First-principles data

La2Y3Ru2 [C2/m] | r2SCAN | cell volume per atom 28 Å³/atom
C₈H₈BrN₃O₂S [P1̄] | r2SCAN+rVV10 | cell volume per atom 11 Å³/atom; vs experimental value: volume 11.59 Å³/atom (292 K, diffraction)
Cs₂USe₃ [C2/m] | r2SCAN+rVV10 shifted to the HSE06 gap | threshold energy for direct absorption of 10 per micrometer 3.44 eV | direct optical absorption coefficient α at λ = 589 nm 0.00 per μm | theoretical maximum power conversion efficiency of a 0.5 μm thick solar cell from direct absorption 7.9 %
Mo4S7Se [Cm] | PET-MAD-S 1.6+D3(BJ) (machine-learned potential) | K_0 52 GPa
ordered GaAs₀.₇₅P₀.₂₅ [P4̄3m], point defect Mg_{Ga}, growth conditions giving the lowest defect formation energy | r2SCAN with HSE06 band edges | defect formation energy E^f for a mid-gap Fermi level 0.33 eV
Ba7Cl2F12 [P-6] | r2SCAN | ρ 5.13 g cm⁻³ | E_hull (compound itself excluded from the hull) 2 meV atom⁻¹ | energy of cohesion 5.33 eV per atom
alpha-lithium hexahydroaluminate | r2SCAN | dimensionless Fröhlich hole–phonon coupling constant 2.77 | polaronic binding energy of a hole 360 meV | hole-polaron mass m_pol 3.1 m0 | effective longitudinal optical phonon frequency 125 meV
CrB-type ScGa | r2SCAN (remark: without LO-TO splitting) | highest optical phonon frequency at Γ 241 cm^-1
ordered SrRhGe₀.₅Si₀.₅ [P4mm], neutral point defect V_{Sr} (next to 4 Rh and 4 Si), 24-atom supercell, referenced to the pure elements | HSE06 (remark: doubtful: it includes the strain energy of another functional's geometry) | E_form 2.6 eV
BaLaAgTeS2 [Cmcm], holes | HSE06 + spin-orbit coupling | thermopower S with 1e+18 carriers/cm³ at 300 K 531 μV/K | thermopower S with 1e+19 carriers/cm³ at 300 K 334 μV/K | thermopower S with 1e+20 carriers/cm³ at 300 K 143 μV/K | thermopower S with 1e+21 carriers/cm³ at 300 K 23 μV/K
WMoNiP₃ [C2/m] | r2SCAN | density of states at the Fermi level with spin-orbit coupling 0.41 per eV per atom
Fe3Ni4Ga [I4/mmm], (100) surface, 7.1 Å film | PBEsol | calculated bandgap energy 0.0 eV
BaSr₄Ag [P2₁/m] | r2SCAN | average Bader volume per Ba atom 54.1 Å^3 | average Bader volume per Sr atom 47.8 Å^3 | average Bader volume per Ag atom 62.8 Å^3
K₅CuSbAs [R3m] | r2SCAN | lowest q = 0 optical phonon frequency ν_opt (minus sign if imaginary) 42.73 cm^-1
BaAg2Zn [R-3m] | r2SCAN | mean Bader charge on barium atoms 1.24 e | mean Bader charge on silver atoms -0.62 e | mean Bader charge on zinc atoms 0.00 e
Sc₅IrIn₄ [P4/mmm], ε_biax = +1% in the (001) plane | HSE06 | calculated bandgap energy 0.0 eV
Na₂Tl₂MnO₆ [C2/m] | r2SCAN | sodium electric field gradient (V_zz) -1.41 ×10²¹ V/m² | sodium electric field gradient (EFG) asymmetry parameter 0.13 | absolute value of the nuclear quadrupole coupling constant of sodium 3.55 MHz | highest pure quadrupole resonance frequency of sodium 1.78 MHz | thallium electric field gradient (V_zz) 17.7 ×10²¹ V/m² | thallium electric field gradient (EFG) asymmetry parameter 0.14
Fe₅RhIr₂ [I4/mmm] | r2SCAN | Fe 3d orbital occupancy per atom 6.5 | mean energy of the filled iron 3d states measured from the Fermi level -3.42 eV | Rh 4d orbital occupancy per atom 8.4 | mean energy of the filled rhodium 4d states measured from the Fermi level -3.35 eV | Ir 5d orbital occupancy per atom 8.1 | mean energy of the filled iridium 5d states measured from the Fermi level -3.52 eV
NaSbTeO6 [P-31c] | r2SCAN | shortest Te–O bond length 1.94 angstrom | shortest Sb–O bond length 2.00 angstrom | shortest Na–O bond length 2.45 angstrom
La₃BeVS₇ [P6₃] | r2SCAN | enthalpy of formation -2.0 eV per atom
Zn2TeF8 [C2/m] | r2SCAN | mean Bader charge on zinc atoms 1.54 e | mean Bader charge on tellurium atoms 2.80 e | mean Bader charge on fluorine atoms -0.74 e
InSb3 [Amm2] | r2SCAN+rVV10 | worst-axis ρ_0λ 53.1 ×10⁻¹⁶ Ω m²
BaMg2AuGe [I4mm] | r2SCAN | absolute value of the nuclear quadrupole coupling constant of magnesium 2.21 MHz | highest pure quadrupole resonance frequency of magnesium 0.606 MHz | germanium electric field gradient (V_zz) 8.75 ×10²¹ V/m² | germanium electric field gradient (EFG) asymmetry parameter 0.00 | absolute value of the nuclear quadrupole coupling constant of germanium 41.5 MHz | highest pure quadrupole resonance frequency of germanium 6.91 MHz
SbAsBi6 [R3m] | BLYP+D3(BJ)+SOC | lowest q = 0 optical phonon frequency ν_opt (minus sign if imaginary) 23.91 cm^-1